First-principles data

1. Sr2InIO6 (C2/m): hybrid DFT (HSE06) calculated band gap 1.92 eV
2. orthorhombic TaAgO3: DFT (r2SCAN) calculated band gap 2.16 eV
3. Rh6MnCr (P-6m2): DFT (r2SCAN) calculated band gap 0.00 eV
4. Co2RuScC (P4/mmm), (001) biaxial strain, ε = +2%: WC calculated band gap 0.00 eV
5. Ag2InGaSe4 (I-4): DD-r²SCANH with spin-orbit coupling calculated band gap 1.28 eV [experiment: AgGa0.5In0.5Se2 (alloy, I-42d): band gap = 1.4 eV (optical transmission edge)]
6. WCs2Br2F4 (I4/mmm): hybrid DFT (HSE06) calculated band gap 2.47 eV
7. EuPt4In (F-43m): DFT (r2SCAN) calculated band gap 0.00 eV
8. Zn3La3Ge2SbO14 (P321): GW (G0W0 from r²SCAN) calculated band gap 5.44 eV
9. GeSi2S6 (I-42d): hybrid DFT (HSE06) calculated band gap 3.87 eV
10. SiTe2 (Ibam): G0W0 with spin-orbit coupling calculated band gap 1.61 eV
11. Cs2Sb (Pnma), structure relaxed with r2SCAN+rVV10: r²SCAN0 calculated band gap 1.65 eV
12. ZnCs2I3Cl (Immm): r²SCAN+D4 calculated band gap 2.13 eV
13. Sr2AuSn (Amm2): HSEsol calculated band gap 0.00 eV
14. PtMg4Si2 (R-3m): DFT (r2SCAN) calculated band gap 0.00 eV
15. Sr2Cs2AsSb (P4mm): DFT (PBEsol) calculated band gap 1.14 eV
16. Zn2FeV3O11 (P-1): hybrid DFT (HSE06) calculated band gap 3.48 eV
17. C2INO (P-1), at p = 4 GPa: r²SCAN0 calculated band gap 3.16 eV
18. SnCuPd2 (I4/mmm), (010) biaxial strain, ε = -3%: hybrid DFT (HSE06) calculated band gap 0.00 eV
19. PdK3O2 (Pnnm): hybrid DFT (HSE06) calculated band gap 1.88 eV
20. Ga2Cu2SeS3 (C2): HSE06+D3 calculated band gap 2.13 eV [experiment: CuGaS1.5Se0.5 (alloy, I-42d): optical gap = 2.14 eV (temperature not clearly stated, probably 77 K, absorption)]
21. BaB2O4 (C2/c): r²SCAN+rVV10 calculated band gap 5.20 eV [experiment: BaB2O4 (R3c): band gap = 6.2 eV (direct)]
22. Au4CsRbP2 (I-4m2): evGW0@r²SCAN calculated band gap 1.35 eV
23. Al3AgTi2 (Cmmm), (010) biaxial strain, ε = -1.5%: TM calculated band gap 0.00 eV
24. C16H8N2 (P-1): DD-PBE0 calculated band gap 3.17 eV
25. NiY2BaO5 (Immm), (100) face, film 3.7 angstroms in thickness: PBEsol+DMFT (remark: not the ground state) calculated band gap 3.50 eV [experiment: bulk NiY2BaO5 (Immm): band gap = 2.3 eV (photoemission and inverse photoemission)]
26. GdRuAsO (P4/nmm): hybrid DFT (HSE06) calculated band gap 0.00 eV
27. Ag4Mg2InGa (P4/mmm): r²SCAN+SOC calculated band gap 0.00 eV
28. C12H12CuN10O2 (P21/c): hybrid DFT (HSE06) calculated band gap 4.09 eV
29. Ga2SrSi2 (P-3m1): hybrid DFT (HSE06) calculated band gap 0.00 eV
30. HfSc6S8 (Fm-3m): hybrid DFT (HSE06) calculated band gap 0.00 eV
31. Na3Sc2AlO6 (C2/m): hybrid DFT (HSE06) calculated band gap 6.13 eV
32. GaAl4P5 (Imm2): hybrid DFT (HSE06) calculated band gap 2.26 eV